Calculated properties

compound & space group & functional & result & experiment \\
\hline
Rb2MgH3F & Immm & hybrid DFT (HSE06) & theoretical direct gap E$_g$^dir 4.74 eV; theoretical E$_g$^SOC 4.42 eV & - \\
germanium oxide & Pna2$_1$ & N12 & volume 16 Å³ per atom & GeO2 (P42/mnm): volume 9.23 Å³/atom (diffraction) \\
cubic KMgF$_3$(110) on cubic La$_2$Zr$_2$O$_7$(110) & - & r2SCAN+rVV10 & interface separation energy 0.727 J/m2; closest atomic contact across the interface 2.10 Å; interfacial dipole energy 0.560 eV & - \\
MnCsS$_3$ & P$\bar{1}$ & r2SCAN+rVV10 & mean phonon frequency 183 1/cm; first-moment Debye temperature 351 K; width of the largest phonon bandgap 63 1/cm; ZPVE 34.0 meV/atom; specific isochoric heat capacity c$_v$ at T = 298 K 0.403 J g⁻¹ K⁻¹ & - \\